| Crystal | Symmetry | Case | Method | Remark | Result | experimental value |
|---|---|---|---|---|---|---|
| V₂CdO₆ | C2/m, monoclinic | - | r²SCAN | - | volume per atom 14 Å³ per atom | volume 12.01 Å³/atom (diffraction) |
| GaCuTeS | Cc, monoclinic | nitrogen substituting for tellurium, at the chemical potential limit most favorable to the defect | r2SCAN with HSE06 band edges | - | charge-state 0 formation energy (EF at the VB maximum) 2.92 eV; charge-state -1 formation energy (EF at the VB maximum) 2.96 eV | - |
| Ir₂NaO₆ | P3̄1m, trigonal | neutral oxygen vacancy defect, oxygen-rich environment | r²SCAN | - | ΔEf 2.5 eV | - |
| WC-type NbN | - | uniaxial strain ε = -1% along [112̄0] | PET-OMat-S (machine-learned potential) | - | lowest optical phonon frequency at Γ (imaginary shown as negative) 520.2 cm^-1 | - |
| film of MgRh₂O₄(100) on PtGeSe(010) | - | - | r2SCAN+rVV10 with HSE06 band edges | - | valence band step from the substrate to the film -0.791 eV; conduction band step from the substrate to the film 1.43 eV | - |
| CoIr₂Ru₃ | P3̄m1, trigonal | (101̄0) facet, 4.6 Å slab | PBEsol | - | work function 4.9 eV | - |
| Ba₄Ge₂Te₅Se₃ | P1, triclinic | - | r2SCAN+rVV10 | - | E(VB) − E(VB−1) 0.33 eV | - |
| TlCsB₂Cl₈ | R3̄, rhombohedral | - | r2SCAN + spin-orbit coupling | - | spin splitting of the valence band 0.00 meV; α (VB spin splitting) 0.00 eV Å; spin splitting ΔCB 0.00 meV; conduction-band spin-splitting coefficient α 0.00 eV Å | - |
| CoScH₃ | Cmcm, orthorhombic | - | r2SCAN shifted to the HSE06 gap | - | RI (long-wavelength limit) 3.98; electronic part of the relative permittivity (εel) 15.9; real part of the complex refractive index at 589 nm 4.95; long-wavelength birefringence 0.788; 589 nm birefringence 1.426; absorption threshold for vertical transitions at α = 1 μm⁻¹ 0.95 eV | - |
| W₃Se₂S₄ | P3m1, trigonal | electrons | r2SCAN + spin-orbit coupling | The undoped crystal's own electrons and holes change the coefficient by 10 μV/K or more up to 10¹⁸ per cm³ at 900 K, and the second set's often at heavier doping and lower temperature too. Those values hang on the gap, and on giving electrons and holes the same relaxation time. r2SCAN usually makes a gap too narrow. HSE06 gives these bands a gap of 1.06 eV | S at carrier concentration 1e+18 cm⁻³ and T = 300 K -526 μV/K; S at carrier concentration 1e+19 cm⁻³ and T = 300 K -329 μV/K; S at carrier concentration 1e+20 cm⁻³ and T = 300 K -139 μV/K; S at carrier concentration 1e+21 cm⁻³ and T = 300 K -52 μV/K | - |
| ZrMg₄N₄ | P1̄, triclinic | native zirconium interstitial | DD-RSH-CAM | - | (+4/+3) transition level above the valence band 1.93 eV; (+4/+3) transition level below the conduction band 0.92 eV | - |
| Cu₃ZnO₄ | Pmm2, orthorhombic | - | r²SCAN | - | electronic density of states near the Fermi level (within about 0.2 eV) 0.230 states/eV per atom; spin polarization P close to the Fermi level 13.67 %; largest local magnetic moment (spin contribution) 0.594 μ_B | - |
| Ru2TaIn | Fm-3m | temperature: 300, mass of: Ta, mass: 92.9 | Boltzmann equation in PET-MAD, on a structure that the potential relaxed and DFT didn't, with Ta's mass set to 92.9 | without scattering by electrons | MLIP-BTE ⟨κl⟩ at 300 K with one element assigned a different mass 23.38 W m⁻¹ K⁻¹; maximum directional κ_lat at T = 300 K from the phonon BTE with an ML potential and an artificial mass for one element 23.38 W m⁻¹ K⁻¹; Boltzmann-transport lattice thermal conductivity κl along the poorest-conducting direction at 300 K from a machine-learned force field after mass substitution on one element 23.38 W m⁻¹ K⁻¹; κL,max/κL,min at 300 K with the mass of one element altered (MLIP, BTE) 1.00; average isotopically pure lattice thermal conductivity at 300 K (BTE, machine-learning potential, atomic mass of one element changed) 27.25 W m⁻¹ K⁻¹; a-axis lattice thermal conductivity at 300 K (BTE, machine-learned potential, atomic mass of one element modified) 23.38 W m⁻¹ K⁻¹ | - |
| tetragonal LaOCl | - | at 600 kelvin | r²SCAN | - | median free path ℓ of the phonons that carry heat 5.5 nm; median velocity of the phonons responsible for heat conduction 2.5 km/s; median relaxation time τ of the heat carriers 2.6 ps | - |
| Nb₂TiC₃ | C2/m, monoclinic | - | r2SCAN+DMFT at 600 K with a fixed double counting, paramagnetic | - | DMFT spectral gap in the paramagnetic state 0.0 eV; DMFT mass enhancement 1.06; DMFT electronic specific heat coefficient per formula unit 4.8 mJ/(mol K²); highest DMFT-calculated instantaneous local moment along the quantization axis 1.64 μ_B; maximum single-axis long-lived local moment of the paramagnetic phase from DMFT 0.05 μ_B | - |
| Ag2CrBr6 | R-3 | sheet, 1 layer | PBEsol+DMFT | - | largest long-lived d-shell local moment in the paramagnetic state 3.215 μ_B; max. instantaneous d moment 3.411 μ_B | - |
| Al₅AgNi₄ | P4/mmm, tetragonal | - | MACE-MPA-0 (machine-learned potential) | - | volume per atom 13 Å³ per atom | - |
| ordered Hf₀.₅Zr₀.₅O₂ | P2₁, monoclinic | - | r²SCAN | - | mass density 8.20 g/cc; decomposition energy (negative if stable) 19 meV atom⁻¹; cohesive energy (E_coh) 7.66 eV per atom | - |
| Mg2Ga4Al | I4/mmm | - | r²SCAN | - | average partial charge on magnesium by Bader partitioning 1.58 e; average partial charge on gallium by Bader partitioning -0.79 e; average partial charge on aluminum by Bader partitioning 0.01 e | - |
| CaSiTeO₆ | P312, trigonal | - | r²SCAN | - | C11 322 GPa; C12 127 GPa; C13 58.9 GPa; C33 147 GPa; C44 52.7 GPa; C15 -19.2 GPa | - |
| Ni₉FeTi₂ | P4/mmm, tetragonal | - | r²SCAN | - | ε2^inter(0.5 eV) 31; ε2^inter(0.75 eV) 32; ε2^inter(1 eV) 45; ε2^inter(1.25 eV) 55; ε2^inter(1.5 eV) 62; ε2^inter(2 eV) 39 | - |
| Ru₂Gd₅O₁₂ | C2/m, monoclinic | - | r²SCAN | - | energy above the ground-state hull 0.0 meV atom⁻¹; cohesive energy (E_coh) 6.44 eV per atom; mass density 7.59 g/cc | - |
| Tc₃Ge | P6₃/mmc, hexagonal | (101̄0) facet | r²SCAN | - | work function 4.6 eV | - |
| As₂Te₃O₁₁ | P1̄, triclinic | - | r2SCAN+rVV10 | - | average second-order on-site IFC of As atoms 741 N/m; average second-order on-site IFC of Te atoms 369 N/m; average second-order on-site IFC of O atoms 238 N/m | - |
| TiSi(110)/TeO₂(100) interface | - | - | r2SCAN+rVV10 | this method failed a lab check: work of separation | work of separation W_sep 3.26 J/m^2 | - |
| RuZnTeO₆ | P4₂nm, tetragonal | - | r²SCAN | - | Néel point 18 K; mean-field critical temperature 33 K; Curie–Weiss θ -74 K; magnon bandwidth 12 meV; maximum magnon velocity 5.1 km/s; velocity of the slowest spin waves 3.2 km/s | - |
| HfB₂O₅ | P2₁/c, monoclinic | electrons | HSE06 + spin-orbit coupling | - | max. power factor/τ (T = 600 K) 17 ×10¹⁰ W/(m K² s); max. power factor/τ (T = 900 K) 24 ×10¹⁰ W/(m K² s) | - |
| TcTiO₄ | I4̄m2, tetragonal | - | r2SCAN+U | - | G 62 GPa; elastic modulus 166 GPa | - |
| CsLiPuBr5 | C2/c | - | r2SCAN+rVV10 | - | magnetic moment per atom 0.6 μB per atom | - |
| Rh₂ZnNa₂O₆ | C2/m, monoclinic | - | r²SCAN | - | volume per atom 12 Å³ per atom | - |
| H₃OBF₄ | P1̄, triclinic | - | r2SCAN+rVV10 | - | average partial charge on hydrogen by Bader partitioning 0.70 e; average partial charge on boron by Bader partitioning 2.52 e; average partial charge on oxygen by Bader partitioning -1.24 e; average partial charge on fluorine by Bader partitioning -0.85 e | - |
| In₂BaAs₂O₇ | R32, rhombohedral | - | r²SCAN | - | number of electrons in occupied 4s states per As atom 1.3; centroid of the occupied As 4s PDOS (E_VBM = 0) -6.60 eV; number of electrons in occupied 4p states per As atom 1.7; centroid of the occupied As 4p PDOS (E_VBM = 0) -3.48 eV; number of electrons in occupied 2p states per O atom 5.0; centroid of the occupied O 2p PDOS (E_VBM = 0) -2.55 eV | - |